Calculated properties

[HSE06 + spin-orbit coupling] WSe2 (P63mc), holes: Seebeck coefficient (1e+18 cm⁻³ doping, 900 K) = 666 uV/K, Seebeck coefficient (1e+19 cm⁻³ doping, 900 K) = 469 uV/K, Seebeck coefficient (1e+20 cm⁻³ doping, 900 K) = 273 uV/K, Seebeck coefficient (1e+21 cm⁻³ doping, 900 K) = 97 uV/K
[DFT (r2SCAN)] hafnium tantalum antimonide (HfTa2Sb) (Cmcm): absorption cross section per unit volume of a small sphere in water from 400 to 700 nm = 13 μm²/μm³, absorption cross section per unit volume of a small sphere in water from 700 to 1350 nm = 4.9 μm²/μm³
[DFT (r2SCAN)] La2Cu3Ag intermetallic (Fmmm): CIELAB lightness L* = 80, CIELAB a* (+ red, − green) = 13, yellowness (b*) = 13, CIELAB chroma C* = 18
[vdW-DF3-opt1] MgYAlPb2 intermetallic (P3m1): volume = 26.9 A^3/atom
[SevenNet-0 (machine-learned potential)] BiAsOS2 (Ima2): heat of formation = -0.39 eV atom⁻¹
[DFT (r2SCAN)] magnesium ruthenium arsenide (MgRuAs) (P-62m): mean Bader atomic volume of magnesium = 5.4 Å^3, mean Bader atomic volume of ruthenium = 19.9 Å^3, mean Bader atomic volume of arsenic = 21.4 Å^3
[r2SCAN + spin-orbit coupling] Zr3N4 (Pnma), electrons: peak τ-scaled power factor σS²/τ at 300 K = 14 ×10¹⁰ W/(m K² s), peak τ-scaled power factor σS²/τ at 600 K = 21 ×10¹⁰ W/(m K² s), peak τ-scaled power factor σS²/τ at 900 K = 25 ×10¹⁰ W/(m K² s)
[MS-PBEl] MgTiRu2 intermetallic (P4/mmm): theoretical E_gap = 0.00 eV
[DFT (r2SCAN)] TiCuAl2 intermetallic (P4/mmm): C11 = 214 GPa, C12 = 85.3 GPa, C13 = 87.6 GPa, C33 = 197 GPa, C44 = 107 GPa, C66 = 96.2 GPa
[DFT (PBEsol)] PdFe15 (Pm-3m): heat of formation = 0.04 eV atom⁻¹
[DFT (r2SCAN)] Zr3TiCu2 (P4/mmm): bulk resistivity times mean free path along the axis where the product is largest = 20.7 ×10⁻¹⁶ Ω m², degree of spin polarization of the current = -9 %
[DFT (r2SCAN)] K2MgO8Si3 (P1): heat of formation = -2.87 eV atom⁻¹
[PBEsol+DMFT] chromium hafnium nitride (CrHfN2) (I41/amd): highest long-lived on-site d-electron moment in the paramagnetic (PM) phase = 2.530 μ_B, max. instantaneous d moment = 2.909 μ_B
[rMS-RPBEl] Ti2Si3C5 (I-4m2) (remark: doubtful: it includes the strain energy of another functional's geometry): heat of formation = -0.16 eV atom⁻¹
[DFT (r2SCAN)] iron tetraphosphide (C2/c): E above hull = 14 meV/atom, cohesive energy of the solid = 3.98 eV atom⁻¹, crystallographic density Dx = 4.11 g/cm3; vs measured: FeP4 (monoclinic, P21/c): density = 4.133 g/cm³
[DFT (r2SCAN)] AgF2O2P (C2/c): theoretical direct gap Eg^dir = 2.26 eV
[r2SCAN shifted to the HSE06 gap] cesium rubidium ruthenium oxide (CsRbRuO4) (P21/m): theoretical absorption edge offset above Eg = 0.06 eV, threshold energy for direct absorption of 10 per micrometer = 3.59 eV, direct optical absorption coefficient α at λ = 589 nm = 0.00 per μm, maximum theoretical PV efficiency for a 0.5-micrometer-thick absorber (direct absorption only) = 3.9 %
[r2SCAN + spin-orbit coupling] CdInPS (R3m), positive charge carriers (holes): Seebeck coefficient (1e+18 cm⁻³ doping, 300 K) = 467 uV/K, Seebeck coefficient (1e+19 cm⁻³ doping, 300 K) = 282 uV/K, Seebeck coefficient (1e+20 cm⁻³ doping, 300 K) = 138 uV/K, Seebeck coefficient (1e+21 cm⁻³ doping, 300 K) = 44 uV/K
[r2SCAN with HSE06 band edges] Zn2GaPN4 (I-4), O on N's site (remark: further charges may be stable): (−/+) level relative to the valence band maximum = 3.80 eV, (−/+) level's depth below the conduction band minimum = 0.08 eV
[r2SCAN+rVV10] NaHF2(11-20)/InN(10-10): work of separation (WoS) = 0.66 J m⁻², minimum interfacial distance = 2.20 Å, interface dipole potential step ΔV = -1.22 eV
[DFT (r2SCAN)] titanium niobium gallium arsenide (TiNbGa2As2) (P4mm), on the lattice of TiNbSi2As2: elastic stiffness coefficient c33 = 255.2 GPa, elastic stiffness coefficient c44 = 55.68 GPa, isotropic Poisson ratio (VRH) = 0.296, speed of sound (longitudinal, polycrystalline) = 5.938 km s⁻¹, aggregate shear-wave velocity VS = 3.195 km s⁻¹, ΘD (elastic) = 422.1 K
[DFT (r2SCAN)] LaNi3In6 intermetallic (Pmmn), (013) surface plane, no spin: surface energy σ = 1.01 J m⁻²
[hybrid DFT (HSE06)] sodium zinc cobalt fluoride (Na2ZnCoF6) (P21/c): theoretical direct gap Eg^dir = 5.02 eV
[DFT (r2SCAN)] La4Bi2O9 (P1): heat of formation = -2.82 eV atom⁻¹
[r2SCAN+rVV10] C6H8IN3O2 (P-1): number of 2p electrons per nitrogen atom in filled states = 2.9, barycentre of the filled part of the N 2p band referenced to the valence band edge Ev = -5.26 eV, number of 5p electrons per iodine atom in filled states = 5.0, barycentre of the filled part of the I 5p band referenced to the valence band edge Ev = -0.95 eV
[DFT (r2SCAN)] scandium cobalt silicide (Sc3Co2Si3) (Cmcm): average linear thermal expansion coefficient at 300 K = 8.7 ×10⁻⁶ K⁻¹, average linear thermal expansion coefficient between 300 and 1000 K = 9.4 ×10⁻⁶ K⁻¹, coefficient of thermal expansion at 300 K in the full quasiharmonic approximation = 9.0 ×10⁻⁶ K⁻¹, electronic thermal expansion coefficient αel = -0.1 ×10⁻⁶ K⁻¹, average Gruneisen parameter at 300 K = 1.35, isochoric temperature derivative of pressure at 300 K = 3.2 MPa/K
[HSE06 + spin-orbit coupling] magnesium mercury selenide (MgHgSe2) (P3m1), positive charge carriers (holes): peak τ-scaled power factor σS²/τ at 300 K = 5.5 ×10¹⁰ W/(m K² s), peak τ-scaled power factor σS²/τ at 600 K = 17 ×10¹⁰ W/(m K² s), peak τ-scaled power factor σS²/τ at 900 K = 32 ×10¹⁰ W/(m K² s)
[DFT (r2SCAN)] yttrium silver indium oxide (YAg2InO4) (P-3m1), at 600 K: κL along a = 4.9 W/(m K), κL along b = 4.9 W/(m K), LTC along the c-axis = 6.3 W/(m K)
[anisotropic Eliashberg theory in r2SCAN] La3Pt4 intermetallic (R-3): Tc within anisotropic Migdal-Eliashberg theory at the r2SCAN level = 0.4 K; vs measured: superconducting temperature = 0.51 K (at the onset of shielding, by AC susceptibility, on a polycrystal)
[DFT (r2SCAN)] CaIr2Al9 (P6/mmm), Cu substituting for Ir, 25% Cu: density of states within about 0.4 eV of the Fermi energy = 0.243 states/eV per atom
[r2SCAN+rVV10] lanthanum zinc nitride (La3ZnN) (R-3c): Zn quadrupolar coupling magnitude = 7.46 MHz, highest ν_NQR(Zn) = 2.24 MHz, zz component of the N electric-field-gradient tensor in its principal axis system = 0.43 ×10²¹ V/m², ηQ(N) = 0.00, N quadrupolar coupling magnitude = 0.211 MHz, highest ν_NQR(N) = 0.158 MHz
[r2SCAN+rVV10] silver neptunium bromide (AgNpBr6) (C2/m): barycentre of the filled part of the Br 4p band referenced to the valence band edge Ev = -1.99 eV